First-principles data

Task: estimate the r²SCAN result for α-potassium nitrate (Pnma).
Answer: computed bandgap energy 3.51 eV

Q: What does PBEsol give for tetragonal potassium tetrabromoplatinate(II) (P4/mmm) (+1% biaxial strain in the (001) plane)?
A: The lowest optical-branch frequency at the BZ center (negative for an imaginary mode) is 46.13 cm^-1.

Q: What does LDA give for rock-salt scandium monoselenide (Fm-3m)?
A: The ΔE_f is -1.75 eV per atom.

Task: estimate the r²SCAN+rVV10 result for orthorhombic AcCl₆PbTl (Imm2).
Answer: volumetric mass density 5.25 g/cm^3, energy relative to competing phases 50 meV atom⁻¹ and crystal binding energy relative to isolated atoms 3.94 eV per atom

Task: estimate the PBEsol result for tetragonal GaN₂Y (P-4m2) (remark: without LO-TO splitting).
Answer: ω_max(Γ) 601 cm^-1

Q: What does PBE give for BaGe (Cmcm) (remark: doubtful)?
A: The mean Fermi velocity ⟨v_F⟩ is 3.455 10⁵ m/s.

Task: estimate the vdW-DF-cx result for rhombohedral Ag₃Cl₃Cs₄ (R-3m).
Answer: ΔE_f -1.25 eV per atom

Task: estimate the PBE result for monoclinic Cs₂HgTe₂ (C2/m).
Answer: volumetric mass density 4.11 g/cm^3 and crystal binding energy relative to isolated atoms 2.09 eV per atom

Q: What does r²SCAN give for Ca5Ge5H2Br14 (P3m1)?
A: The electron density-of-states effective mass is 0.13 mₑ, the electron effective mass in the lightest direction is 0.05 mₑ, the interband spacing to the next-higher band at the electron band edge is 0.05 eV, the DOS effective mass m_d* for holes is 0.79 mₑ, the smallest principal effective mass of holes is 0.44 mₑ and the energy separation between the highest and second-highest valence bands at the VBM k-point is 0.00 eV.

Q: What does PBEsol give for rhombohedral nickel monoaluminide (R-3m) (remark: doubtful)?
A: The mean Fermi velocity ⟨v_F⟩ is 4.140 10⁵ m/s.

Task: estimate the SCAN result for cubic ruthenium (Fm-3m).
Answer: computed bandgap energy 0.00 eV
When Ru (P63/mmc) is measured, the band gap is 0 eV (a metal, no gap).

Task: estimate the r²SCAN result for tetragonal BrFRb (I4/mmm).
Answer: ΔE_f -1.96 eV per atom

Q: What does PBEsol give for WC-type HfS (P-6m2)?
A: The density of electronic states g(E) within roughly 0.2 eV on either side of the Fermi level is 0.065 states/eV per atom, the polycrystalline shear modulus in the Voigt-Reuss-Hill approximation is 103.3 GPa, the modulus of elasticity (Hill average) is 257.2 GPa, the C11 is 254.9 GPa, the C12 is 105.4 GPa and the C13 is 123.3 GPa.

Q: What does PBEsol give for α-aluminum fluoride (at 10 GPa)?
A: The relative volume change is -15.85 %.

Task: estimate the PBEsol result for tetragonal NbSi₄W (P4/mmm).
Answer: density of electronic states g(E) within roughly 0.2 eV on either side of the Fermi level 0.238 states/eV per atom, polycrystalline shear modulus in the Voigt-Reuss-Hill approximation 169.7 GPa, modulus of elasticity (Hill average) 399.8 GPa, C11 340.0 GPa, C12 147.2 GPa and C13 105.0 GPa

Q: What does r²SCAN give for cubic Ga₅Li₇Pd₄ (P-43m)?
A: The ΔE_f is -0.55 eV per atom.